crystal; symmetry; system; theory; atomic volume [Å³/atom]; experimental value
I1 Rb3 S1; Pnma; -; r²SCAN+rVV10; 42.0; -
K1 S6 Ta3; P-62m; -; PBEsol; 23.3; -
Cr2 Na3 S6 Y1; C2/m; -; r²SCAN; 19.4; -
Hf2V3Pt; R-3m; -; r²SCAN; 16.3; -
I2 K1 Tl1; R-3m; -; N12; 44.6; -
Ba1 Sc1 Sn1; P4/nmm; -; r²SCAN; 34.5; -
BaNb0.5Ti0.5O3; Pm-3m; configurationally random alloy; r²SCAN; 13.3; -
Gd3 Pt1; Pnma; -; r²SCAN; 28.9; -
C2H4S2; Pna21; -; rVV10; 13.5; -
Mn2 S4 Zr1; P4122; -; r²SCAN; 20.9; -
Co2 Si2 Zr1; I4/mmm; -; r²SCAN; 13.3; -
AgNi2TeO6; P1; -; r²SCAN+U; 11.3; -
Au1 Bi6 Pd3 Sb2; R-3; -; r²SCAN+rVV10; 25.4; -
La5 Sb4 Sn1; I4/m; -; r²SCAN+rVV10; 34.9; -
As1 C2 In1 V4; P-6m2; -; HSE12s; 12.1; -
Fe6 N2 Si1; P-31m; P = 15 GPa; PBEsol; 9.8; -
Gd2 O4 Sr1; Fd-3m; -; r²SCAN; 17.4; Gd2 O4 Sr1 (Pnma): volume 15.12 Å³/atom (diffraction)
O6 Pb3 Se1; R-3; -; SCAN+rVV10; 14.4; -
Co4 Cu1 Ge4 Nb3 Si1 Ti2; I-4m2; -; r²SCAN; 15.0; -
CuAu-ordered CuInS2; P-4m2; -0.5% uniaxial strain along [110]; PBEsol; 20.8; unstrained CuInS2 (I-42d): volume 21.04 Å³/atom (diffraction)
Sc2 Si1 Zn16; R3m; -; r²SCAN; 15.0; -
O7 Pb4 Rb2; P-1; -; HSE06; 19.3; -
Cs2 K1 Rb1 Se2; P-4m2; -; r²SCAN+rVV10; 44.6; -
Ta5Ge3; I4/mcm; -; revTPSS; 16.2; -